Simulation summary

Q: What does r²SCAN+rVV10 give for K2 Pu1 S4 Sn1 (P2/m)?
A: The total magnetic moment per atom is 0.0 Bohr magnetons per atom.

Q: What does GGA-PBEsol give for Ge on the As site (8-fold site) in As3 Ca1 Rh4 (P4/mmm) (1 out of 12)?
A: The substitution energy is -0.4 eV.

Task: estimate the r²SCAN+U result for Sr4Ni3O9 (P321) (remark: the magnetic order is undecided).
Answer: largest local moment 1.69 Bohr magnetons, μ_0M_s 0.04 T and magnetic energy difference ΔE = E_other − EFM (lowest-energy other order) 0.0 meV per magnetic atom

Q: What does r²SCAN give for MgS (magnesium monosulfide) (R3m)?
A: The atomic volume is 23 Å^3/atom.
As measured, MgS (Fm-3m) has a volume of 17.61 Å³/atom (diffraction).

Task: estimate the r²SCAN result for VO2F (vanadium dioxide fluoride) (Cc).
Answer: calculated minimum direct band gap 2.10 eV

Q: What does r²SCAN give for Cu1 Pd1 Te4 (P2/m)?
A: The N(EF) with SOC is 0.46 per eV per atom.

Q: What does r²SCAN give for La2Y3In4 (P21/c)?
A: The formation energy per atom is -0.6 eV per atom.

Task: estimate the r²SCAN result for the (111) surface of cubic Laves phase YCo2 (Fd-3m) (ending in Co over Y and, on the other side, ending in Y over 3 Co).
Answer: mean surface excess energy per unit area 1.42 J/m² and average of the principal surface stresses (mean of both faces, tension positive) 3.3 N/m

Task: estimate the r²SCAN result for Co3 Fe1 Si2 (Cm) (ordered Cm structure with 38% unlike-atom pairs) (remark: doubtful: the cell isn't fully relaxed).
Answer: DOS near EF (about ±0.4 eV) 0.421 states/eV per atom, spin polarization near EF -17.00 %, maximum local spin moment 2.996 Bohr magnetons and energy difference ΔE with respect to the C2/m arrangement having 47% dissimilar-atom pairs 77.47 meV atom⁻¹

Task: estimate the r²SCAN+rVV10 result for amorphous 56.2In2O3·43.8ZnO (remark: a learned potential made the glass; this method failed its lab check; its conductivities tend to be low).
Answer: kAF (T = 600 K) 0.894 W/mK

Q: What does r²SCAN+SOC give for La on the Ba site in Ba1 Cu1 (R-3m) (1 out of 14)?
A: The DOS near EF (about ±0.4 eV) is 0.792 states/eV per atom.

Task: estimate the r²SCAN result for ordered Pt2Ga0.5Al0.5 (Cmcm).
Answer: plasma energy 3.58 eV, Fermi velocity vF (rms) 4.36 ×10⁵ m/s, ρ0 × λ 18.4 ×10⁻¹⁶ Ω m², min. plasma freq. 3.15 eV, max. plasma freq. 4.16 eV and best-axis ρλ 14.8 ×10⁻¹⁶ Ω m²

Task: estimate the r²SCAN+U+rVV10 result for Bi1 Ni3 O6 (Pnma) (remark: the magnetic order is undecided).
Answer: total magnetic moment per atom 0.0 Bohr magnetons per atom

Q: What does r²SCAN+rVV10 give for vacancy-ordered double perovskite cesium hexaiodohafnate?
A: The crystal density is 5.16 g/cm3, the energy relative to competing phases is -69 meV atom⁻¹ and the cohesive energy is 3.34 eV per atom.

Task: estimate the r²SCAN-L result for Bi2 Ca1 Mg2 (P-3m1).
Answer: calculated VBM–CBM gap 1.0 eV

Q: What does r²SCAN+rVV10 give for antimony-121 Mössbauer spectra of Sb1 Se2 (R-3m)?
A: The ⟨δ⟩ relative to InSb is -3.86 mm/s.

Q: What does r²SCAN+rVV10 give for YbInBr3 (Cmcm)?
A: The closest Yb–Br contact distance is 2.85 angstrom and the closest In–Br contact distance is 3.22 angstrom.

Q: What does r²SCAN+rVV10 give for C8H7CoNO5 (P-1)?
A: The C45 is 2.5 GPa, the C46 is -2.3 GPa and the C56 is 7.2 GPa.

Task: estimate the B3LYP result for SmAlO3 (samarium monoaluminate) (Pnma).
Answer: aggregate shear modulus 116 GPa, tensile modulus (isotropic) 289 GPa, isotropic Poisson's ratio 0.244, single-crystal elastic constant C11 281 GPa, single-crystal elastic constant C12 116 GPa and single-crystal elastic constant C13 105 GPa
In experiments on it, the shear modulus is 123 GPa (perovskite, isotropic aggregate).

Task: estimate the r²SCAN+rVV10 result for Pr2OCl3 (C2/m).
Answer: me* (DOS) 7.1 m_0, effective conduction band density of states (300 K) 4.8e+20 per cm³, energy of the next conduction band above the lowest one 0.17 eV, effective hole mass 31 m_0, hole density-of-states effective mass 17 m_0 and effective valence band density of states (300 K) 1.8e+21 per cm³

Q: What does r²SCAN shifted to the HSE06 gap give for Ag2S2O7 (P-1)?
A: The principal index of refraction at λ = 589 nm with vibration direction 30° from c is 1.73, the refractive index n at 28° from [100] (λ = 589 nm) is 1.73 and the index of refraction at 35° to the b-axis for a wavelength of 589 nm is 1.74.

Q: What does GGA-PBEsol give for In1 Lu1 O8 Sb2 (Cm) (remark: doubtful)?
A: The orientationally averaged effective hole mass (harmonic average) is 7.105 m_0.

Task: estimate the r²SCAN result for Al4 Cu1 Pd3 (P4/mmm).
Answer: main component Vzz of the EFG tensor at Cu -1.74 ×10²¹ V/m², EFG asymmetry parameter η at the Cu site 0.00, Cu quadrupolar coupling constant CQ (absolute value) 9.25 MHz and highest pure quadrupole resonance frequency of copper 4.63 MHz

Task: estimate the r²SCAN result for Ge1 Ir6 Zn5 (Cmmm).
Answer: average Bader volume per Ir atom 17.5 Å3, average Bader volume per Zn atom 9.5 Å3 and average Bader volume per Ge atom 10.6 Å3